Formula & Symmetry & Method & Remark & ΔH_f [eV per atom] & lab value \\
\hline
γ-CsPbI3 & Pnma & DFT-LDA & - & -0.99 & formation enthalpy -538.9 kJ/mol (solution calorimetry in DMSO) \\
UCoGa5 & P4/mmm & HSE06 hybrid DFT & - & -0.28 & - \\
TiNbC2 & R-3m, #166 & r2SCAN meta-GGA & - & -0.84 & - \\
NbSn2S6 & R-3 & rVV10 & - & -0.67 & - \\
BaZnSb2O5 & P4mm, #99 & r2SCAN meta-GGA & - & -1.76 & - \\
Bi3AsSe3 & R3m, #160 & HSE06 hybrid DFT & - & -0.25 & - \\
1T-nickel ditelluride & P-3m1, #164 & r²SCAN+D4 & - & -0.24 & formation enthalpy -21 kcal/mol (298 K) \\
MnFeNi4Cu2N2 & I4/mmm, #139 & HSE06 hybrid DFT & not the ground state; doubtful & -0.17 & - \\
ZrTi2Pd8 & C2/m, #12 & r2SCAN meta-GGA & - & -0.66 & - \\
In6AsP2Sb3 & C2/m, #12 & r2SCAN meta-GGA & - & -0.07 & - \\
CuFeCrO4 & P4122 & r²SCAN+U & - & -1.66 & - \\
AgCd2InS4 & I-42m, #121 & DFT (PBEsol) & - & -0.54 & - \\